formula & space group & functional & bulk modulus K [GPa] & experiment \\
\hline
hexagonal NbNaTe2 & P-6m2 & HISS+SOC & 53 & - \\
MnCo$_{5}$ & Cmmm & DFT-r2SCAN & 179 & - \\
Ni$_{4}$PdAlP & P4/mmm & DFT-r2SCAN & 201 & - \\
AgHg$_{2}$GaS$_{4}$ & I-42m & DFT-r2SCAN & 63 & - \\
SrCa$_{3}$Sb$_{8}$ & Cm & DFT-PBEsol & 36 & - \\
PdAlO2 & P63/mmc & DFT-r2SCAN & 207 & - \\
Y5Bi4Sb & Immm & r2SCAN+rVV10 & 62 & - \\
Cs2KVF6 & R-3m & r2SCAN+U & 40 & - \\
Ti4AuC2Sb & P-6m2 & DFT-PBEsol & 162 & - \\
eitelite Na$_{2}$Mg(CO$_{3}$)$_{2}$ & - & DFT-r2SCAN & 76 & bulk modulus 71.1 GPa (single crystal, synchrotron single-crystal XRD in a diamond-anvil cell to 13.7 GPa) \\
BaPtF$_{6}$ & R-3 & DFT-r2SCAN & 45 & - \\
MnNi$_{6}$Zn & P-6m2 & DFT-r2SCAN & 185 & - \\
MgVCr$_{2}$C$_{2}$ & P6$_{3}$/mmc & DFT-r2SCAN & 135 & - \\
V2Co & I4/mcm & HSE03 & 234 & - \\
MgAlF$_{5}$ & Immm & DFT-r2SCAN & 110 & - \\
TmIr3Ge7 & R-3c & DFT-r2SCAN & 160 & - \\
SrLaGe$_{4}$ & I-4m2 & DFT-r2SCAN & 59 & - \\
Ca$_{5}$Cu$_{2}$Ga & I4/mcm & DFT-r2SCAN & 34 & - \\
GaAlNAs & P222$_{1}$ & DFT-PBEsol & 108 & - \\
RbNa$_{2}$ScCl$_{6}$ & C2 & r2SCAN+rVV10 & 15 & - \\
Ta$_{2}$MoO$_{6}$ & P4$_{2}$/mnm & r2SCAN+U & 226 & - \\
Y$_{2}$Ge$_{2}$Bi & P4/mbm & DFT-r2SCAN & 73 & - \\
Hf$_{3}$Ru$_{2}$Co & P4/mmm & DFT-PBEsol & 200 & - \\
Ga$_{4}$Sn$_{2}$TeS & I-4 & DFT-PBEsol & 47 & - \\